Experiments find that VPH5NO6 (Pca21, 56 atoms per cell, diffraction) has a cell volume of 556 Å³. Experiment gives TbGe2Rh2 (I4/mmm, 10 atoms per cell, diffraction) a cell volume of 174.3 Å³. Experiment gives ZrB2 (hexagonal, P6/mmm, 3 atoms per cell) a cell volume of 30.51 Å³. Experiment gives CuS (hexagonal covellite, P63/mmc, 12 atoms per cell, powder, XRD) a cell volume of 203.7 Å³. Experiment gives Nb2Bi2PbO9 (Cmc21, 56 atoms per cell, diffraction) a cell volume of 770.4 Å³. Experiment gives Cs2HgSe2 (Pbam, Z = 2, 100 K, diffraction) a cell volume of 398.3 Å³. Experiment gives TbMn6Sn6 (HfFe6Ge6 type, P6/mmm, 13 atoms per cell) a cell volume of 239 Å³. Experiments find that H4CN2O (P-421m, 16 atoms per cell, 293 K, diffraction) has a cell volume of 149.9 Å³. Experiments find that ZrAlCo2 (Fm-3m, Z = 4) has a cell volume of 224.5 Å³. Experiment gives TiN (B1, Fm-3m, Z = 4) a cell volume of 76.77 Å³. Experiments find that FeBr2 (CdCl2 type, R-3m, hexagonal axes, Z = 3, 723 K) has a cell volume of 243.9 Å³. Experiments find that Na2Gd2MgSi4O12F2 (P21/c, 46 atoms per cell, diffraction) has a cell volume of 559.2 Å³. Experiment gives NiSO3(H2O)6 (hexagonal, R3, hexagonal axes, 69 atoms per cell, single crystal, X-ray diffraction) a cell volume of 604.4 Å³. Experiment gives YAlPd2 (P63/mmc, 8 atoms per cell, single crystal, single-crystal X-ray diffraction) a cell volume of 148.5 Å³. Experiment gives La6S4BrN3 (Pnma, Z = 4, diffraction) a cell volume of 1317 Å³. Experiment gives Ti3CoS6 (P-31c, 20 atoms per cell, neutron powder diffraction) a cell volume of 337.2 Å³. Experiment gives CsNb6I11 (P6322, Z = 2, diffraction) a cell volume of 1248 Å³. Experiments find that Zr3Al (L1_2, Pm-3m, Z = 1) has a cell volume of 84.09 Å³. Experiments find that CoTe2 (CdI2 type, high-temperature, P-3m1, 3 atoms per cell) has a cell volume of 67.42 Å³. Experiments find that AsH8C2NO3 (P21, 60 atoms per cell, 100 K, diffraction) has a cell volume of 547.4 Å³. Experiment gives Ta5As4 (I4/m, 18 atoms per cell, single crystal, diffraction) a cell volume of 329.2 Å³. Experiments find that La2Rh7 (Gd2Co7 type, R-3m, hexagonal axes, Z = 6, X-ray diffraction) has a cell volume of 971.9 Å³. Experiments find that Sr3CoIrO6 (R-3c, hexagonal axes, 66 atoms per cell, 4 K, neutron powder diffraction) has a cell volume of 888.5 Å³. Experiments find that TlPdF3 (cubic perovskite, Pm-3m, Z = 1) has a cell volume of 79.56 Å³. Experiments find that KNaWO2F4 (alloy, P4/nmm, Z = 2, 100 K, single-crystal X-ray diffraction) has a cell volume of 291.9 Å³. Experiment gives GaNi2BO5 (Pbam, 36 atoms per cell, diffraction) a cell volume of 333.9 Å³. Experiment gives K4SnSb2F14 (P-1, 21 atoms per cell, 298 K, diffraction) a cell volume of 346.5 Å³. Experiment gives RbSn2P3O12 (R-3, hexagonal axes, Z = 6, 293 K, diffraction) a cell volume of 1446 Å³. Experiments find that ZrZn22 (fcc, Fd-3m, Z = 8) has a cell volume of 2805 Å³. Experiment gives C9H9N2O3 (P1, 46 atoms per cell, 120 K, diffraction) a cell volume of 438.9 Å³. Experiments find that GaPO4 (trigonal, P3121, Z = 3) has a cell volume of 227 Å³. Experiment gives ZnFe2O4 (spinel, Fd-3m, Z = 8, 298 K, furnace reacted at 800 C, slightly off stoichiometry, about 5% unreacted oxides, powder X-ray diffraction) a cell volume of 601.2 Å³.